Simulation summary

the cesium indium plutonium oxide Cs$_{2}$InPu$_{3}$O$_{12}$ (R$\bar{3}$m, #166) was studied in r2SCAN, where its net spin moment (with spin-orbit coupling) equals 4.77 μB per formula unit.
the barium nickel sulfide BaNiS$_{3}$ (P6$_{3}$/mmc, #194) was studied in PBEsol, where its volume equals 20.5 Å³ per atom.
R-3m Bi(0001) on R3m BaTiO3(11-20) was studied in r2SCAN+rVV10 (remark: this method failed a lab check: work of separation), where its work of separation equals 0.35 J/m².
Within r2SCAN, the Nb-V-Co-Pt compound NbVCoPt (Pmmm, #47) is found to have a formation energy of -0.35 eV per atom.
Within r2SCAN+rVV10, Ta2NiTe6 (C2/m) is found to have a permittivity at 633 nm (ε1) of 8.9 and a permittivity at 633 nm (ε2) of 13.
the cobalt tantalum selenide CoTa$_{2}$Se$_{5}$ (Cmcm, #63) was studied in r2SCAN+rVV10, where its mean Bader basin volume (Co) equals 12.2 Å³, its mean Bader basin volume (Ta) equals 13.1 Å³ and its mean Bader basin volume (Se) equals 27.6 Å³.
the magnesium mercury telluride MgHg$_{2}$Te$_{3}$ (Cmc2$_{1}$, #36) was studied in GW (G0W0@PBEsol), where its calculated smallest direct gap equals 0.836 eV.
Within r2SCAN, the Zr-Ta-Al compound ZrTaAl$_{4}$ (F$\bar{4}$3m, #216) is found to have a unscreened plasma energy of free electrons of 4.23 eV, a lowest plasmon of 17.38 eV, a sunlight absorbed by an opaque piece of 44 %, a daylight through a 10 nm film of 19 % and a mean interband ε2 from 800 to 2500 nm of 33.
Within PBEsol, the Y-Cu-Zn compound Y$_{3}$CuZn$_{2}$ (P4/mmm, #123) is found to have a resistivity times mean free path, ρλ (in the basal plane) of 12.55 10⁻¹⁶ Ω m², a resistivity times mean free path, ρλ (along c) of 18.66 10⁻¹⁶ Ω m², a Poisson's ratio (Hill average) of 0.289, a longitudinal speed of sound in a polycrystal of 4.385 km/s, a transverse speed of sound in a polycrystal of 2.388 km/s and an elastic Debye temperature of 286.6 K.
CuAgSi$_{4}$P$_{6}$ (Cm, #8) was studied in r2SCAN, where its formation energy equals -0.20 eV per atom.
MoSbO$_{5}$ (P2$_{1}$/c, #14) was studied in r2SCAN+U, where its bulk over shear modulus equals 1.43, its longitudinal sound speed equals 5.78 km/s, its transverse sound speed equals 3.48 km/s, its mean sound speed equals 3.84 km/s, its Debye temperature equals 493 K and its minimum lattice thermal conductivity equals 1.3 W/(m K).
LaMg (111) grown on SrZnO$_{2}$ (001) was studied in r2SCAN+rVV10 (remark: this method failed a lab check: work of separation), where its work of separation equals 2.00 J/m².
Within r2SCAN, Y$_{3}$Sb$_{5}$O$_{12}$ (I$\bar{4}$3m, #217) (300 K) is found to have a cubic forces at classical thermal displacements percent of harmonic of 15 and a tunnelling percent of conductivity of 33.
the Y-Rh-Cu compound YRh$_{3}$Cu$_{2}$ (P6/mmm, #191) was studied in r2SCAN, where its states at the Fermi level equals 0.86 per eV per atom.
Within r2SCAN, gallium(II) sulfide (GaS) (R3m, #160) is found to have a powder d of 13.5 pm/V, a largest d with pump and harmonic polarised alike of 19.6 pm/V and a Miller ratio of 0.115 pm/V.
Within r2SCAN, Na$_{3}$Y(PO$_{4}$)$_{2}$ (C2/m, #12) is found to have a distance to the next valence band of 0.04 eV.
YAgOTe (P4/nmm) (at 300 K) was studied in r2SCAN, where its lattice thermal conductivity equals 1.7 W/(m K), its isotopically pure lattice thermal conductivity equals 1.7 W/(m K), its lattice thermal conductivity in 100 nm grains equals 1.6 W/(m K), its lattice thermal diffusivity equals 0.92 mm²/s, its isochoric heat capacity equals 1.85 MJ/(m³ K) and its heat capacity weighted anharmonic linewidth percent of frequency equals 6.7.
Within PBEsol, the tantalum niobium boride Ta$_{2}$NbB$_{4}$ (Immm, #71) is found to have a formation energy of -0.85 eV per atom.
Within r2SCAN+rVV10, Ba$_{3}$Te$_{2}$Se (P$\bar{3}$m1, #164) is found to have an electron density of states mass of 0.99 m_e, an effective density of conduction states at 300 K of 2.5e+19 per cm³, a distance to the next conduction band of 1.26 eV, a hole mass of 0.77 m_e, a hole density of states mass of 1.3 m_e and an effective density of valence states at 300 K of 3.6e+19 per cm³.
Within r2SCAN, the Pd-Au-Zn compound Pd$_{6}$AuZn (C2/m, #12) is found to have an interband ε2 (3 eV) of 11 and an interband ε2 (5 eV) of 5.3.
rock-salt indium nitride (+0.5% uniaxial deformation along [111]) was studied in PET-OMAD-S (machine-learned potential), where its volume equals 12.6 Å³ per atom. Measurements on unstrained InN (P63mc) find a volume of 15.39 Å³/atom (diffraction).
the Hf-Zn-Al compound Hf$_{3}$Zn$_{2}$Al$_{4}$ (C2/m, #12) was studied in r2SCAN, where its unscreened plasma energy of free electrons equals 4.07 eV, its least unscreened plasma energy over polarisations equals 2.60 eV, its lowest plasmon equals 16.49 eV, its sunlight absorbed by an opaque piece equals 47 %, its daylight through a 10 nm film equals 26 % and its width of hyperbolic range equals 0.00 eV.
Within HSE06, Mg2CdO3 (P-3m1) (+1.6% biaxial strain in the (10-10) plane) is found to have a calculated smallest direct gap of 3.415 eV.
A V$_\text{Sc}$[0] center in Sc-Hf-Ga compound ScHf$_{2}$Ga$_{9}$ (P4/mmm, #123) (simulation box of 48 atoms) was studied in HSE06, where its density of states within about 0.4 eV of the Fermi level equals 0.299 states/eV per atom.